formula; space group; system; theory; remark; result; experimental value
cubic BaZrO3; Pm-3m; Al on Zr's site, in the growth that favours it most; r2SCAN with HSE06 band edges; -; "formation energy at the VBM for charge state +1 0.99 eV; formation energy at the VBM for charge state 0 1.78 eV; formation energy at the VBM for charge state -1 2.69 eV"; -
C12H18N2O3S; P-1; -; HSE06; -; calculated Eg 4.97 eV; -
BaAu2O4; I41/a; O_i, reservoirs: phases into which the host would decompose; r2SCAN with HSE06 band edges; further charges may be stable; formation energy ΔEf with the Fermi level at the center of the bandgap 2.33 eV; -
BeS(110) [F-43m] covered by Au(111) [Fm-3m]; -; -; r2SCAN+rVV10; this method failed a lab check: work of separation; work of interfacial separation 0.473 J/m^2; -
zircon-type thulium vanadate; -; holes; r2SCAN + spin-orbit coupling; -; "Seebeck coefficient (1e+18 cm⁻³ doping, 600 K) 814 uV/K; Seebeck coefficient (1e+19 cm⁻³ doping, 600 K) 616 uV/K; Seebeck coefficient (1e+20 cm⁻³ doping, 600 K) 418 uV/K; Seebeck coefficient (1e+21 cm⁻³ doping, 600 K) 230 uV/K"; -
Nb2NiS6; C2/m; -; r2SCAN+rVV10; -; "single-layer thickness (outermost atoms, center to center) 3.54 Å; bulk layer spacing d 5.88 Å; minimum interatomic separation between neighbouring layers 3.36 Å"; -
VF5; Pnma; (100) surface, ending in 2 F (out of VF2) over half a plane of F, half a plane of F, V, V (out of VF2), F, 3 F, 3 F, F, VF2, V and 4 F; r2SCAN+rVV10; -; specific surface energy 0.13 J/m^2; -
MgZrIrIn; F-43m; B_In; r2SCAN with HSE06 band edges; -; "ZPL (h⁺ capture at q = -1) 0.92 eV; relaxation energy E_rel (hole capture, initial charge -1) 0.21 eV; mean phonon energy ħω for hole capture at q = -1 18 meV; classical barrier ΔEb for non-radiative hole capture in the -1 charge state 0.58 eV; PL band maximum ħω_max for radiative capture of a VBM hole in charge state -1 0.71 eV; photoluminescence linewidth at 300 K for recombination of a valence-band hole with the defect in charge state -1 0.25 eV"; -
LiAg3Ru2O6; C2/m; -; r²SCAN; -; "volume-specific absorption cross-section σ_abs/V of a small sphere in H₂O (400–700 nm) 9.1 μm²/μm³; volume-specific absorption cross-section σ_abs/V of a small sphere in H₂O (700–1350 nm) 3.7 μm²/μm³"; -
Fe9Ti3O16; P-1; -; r2SCAN+U shifted to the HSE06 gap; -; "static refractive index n(0) 2.31; high-frequency dielectric constant 5.33; n(589 nm) 2.58; Δn(λ → ∞) 0.062; birefringence at 589 nm 0.110; absorption threshold for vertical transitions at α = 1 μm⁻¹ 1.87 eV"; -
lithium orthotellurate; R-3; -; r²SCAN; -; volume 9.6 Å³ per atom; volume 9.69 Å³/atom (diffraction)
TiNb3S6; P6322; -; r2SCAN+rVV10; -; E_f -1.49 eV per atom; -
CaYTi2O6; Pc; -; HSE06; -; magnitude of the largest Ti magnetic moment within atomic spheres 0.63 Bohr magnetons; -
TbH2; Fm-3m; -; r²SCAN; -; "position of the reflectivity dip 700 nm; reflectance at the local minimum of the reflection spectrum 1 %"; -
HfZrSnSe6; P3m1; -; MACE-MPA-0 (machine-learned potential); "doubtful: it relaxed to a cell whose proportions differ from the given one's by over 8%; without LO-TO splitting"; highest optical phonon frequency at Γ 191 1/cm; -
vertical ZrSSe/SnS heterostructure of monolayers; -; -; r2SCAN+rVV10; unreliable, as it has next to no gap; "interlayer binding energy 17.86 meV/Å^2; interlayer spacing 3.296 Å; interface dipole (ID) 0.344 eV"; -